Formula, Symmetry, Theory, Result, experiment
AlGa12Y4, #229, r²SCAN, energy above the hull (EAH) 39 meV atom⁻¹; atomisation energy per atom 3.70 eV/atom; D(E_F) 0.41 per eV per atom; unrenormalized Sommerfeld coefficient γ_0 16.5 mJ/(mol K²); crystallographic density D_x 6.24 g/cm^3, -
Ca2LaScSe4, #10, r²SCAN+rVV10, energy above the hull (EAH) 88 meV atom⁻¹; atomisation energy per atom 5.08 eV/atom; D(E_F) 0.47 per eV per atom; unrenormalized Sommerfeld coefficient γ_0 8.88 mJ/(mol K²); crystallographic density D_x 4.84 g/cm^3, -
Cr4SnSe8, F-43m, r²SCAN, energy above the hull (EAH) 5 meV atom⁻¹; atomisation energy per atom 3.61 eV/atom; D(E_F) 0.14 per eV per atom; unrenormalized Sommerfeld coefficient γ_0 4.4 mJ/(mol K²); crystallographic density D_x 5.23 g/cm^3; formation energy with SOC -0.733 eV/atom, -
Au4Si3Y2Zn, #115, r²SCAN, energy above the hull (EAH) 14 meV atom⁻¹; atomisation energy per atom 4.36 eV/atom; D(E_F) 0.28 per eV per atom; unrenormalized Sommerfeld coefficient γ_0 6.5 mJ/(mol K²); crystallographic density D_x 9.97 g/cm^3; formation energy with SOC -0.652 eV/atom, -
Cu4RhZn, #12, r²SCAN, energy above the hull (EAH) 55 meV atom⁻¹; atomisation energy per atom 3.84 eV/atom; D(E_F) 0.36 per eV per atom; unrenormalized Sommerfeld coefficient γ_0 5.10 mJ/(mol K²); crystallographic density D_x 9.60 g/cm^3, -
Ga5NiSc2, #139, r²SCAN, energy above the hull (EAH) 113 meV atom⁻¹; atomisation energy per atom 3.86 eV/atom; D(E_F) 0.35 per eV per atom; unrenormalized Sommerfeld coefficient γ_0 6.64 mJ/(mol K²); crystallographic density D_x 6.47 g/cm^3, -
Ba2SbTe5Zn, #36, r²SCAN+rVV10, energy above the hull (EAH) 66 meV atom⁻¹; atomisation energy per atom 3.43 eV/atom; D(E_F) 0.22 per eV per atom; unrenormalized Sommerfeld coefficient γ_0 4.68 mJ/(mol K²); crystallographic density D_x 5.79 g/cm^3; formation energy with SOC -1.037 eV/atom, -
Cu2Sb2Sr, #129, r²SCAN, energy above the hull (EAH) 0.0 meV atom⁻¹; atomisation energy per atom 3.44 eV/atom; D(E_F) 0.30 per eV per atom; unrenormalized Sommerfeld coefficient γ_0 3.50 mJ/(mol K²); crystallographic density D_x 6.79 g/cm^3; formation energy with SOC -0.501 eV/atom, "Sommerfeld coefficient 3.9 mJ/(mol K²) (below 3.5 K, by relaxation calorimetry, on a single crystal)"
CaSb4V3, #69, r²SCAN, energy above the hull (EAH) 56 meV atom⁻¹; atomisation energy per atom 3.71 eV/atom; D(E_F) 0.44 per eV per atom; unrenormalized Sommerfeld coefficient γ_0 8.24 mJ/(mol K²); crystallographic density D_x 6.55 g/cm^3; formation energy with SOC -0.423 eV/atom, -
Co3Ga2Zn2, #166, r²SCAN, energy above the hull (EAH) 132 meV atom⁻¹; atomisation energy per atom 3.26 eV/atom; D(E_F) 0.55 per eV per atom; unrenormalized Sommerfeld coefficient γ_0 9.10 mJ/(mol K²); crystallographic density D_x 8.23 g/cm^3, -
V6RhAl, Pm-3, r²SCAN, energy above the hull (EAH) 40 meV atom⁻¹; atomisation energy per atom 4.92 eV/atom; D(E_F) 0.92 per eV per atom; unrenormalized Sommerfeld coefficient γ_0 17.36 mJ/(mol K²); crystallographic density D_x 6.72 g/cm^3, -
B4NbTi, #191, r²SCAN, energy above the hull (EAH) 0.0 meV atom⁻¹; atomisation energy per atom 6.93 eV/atom; D(E_F) 0.23 per eV per atom; unrenormalized Sommerfeld coefficient γ_0 3.30 mJ/(mol K²); crystallographic density D_x 5.75 g/cm^3, -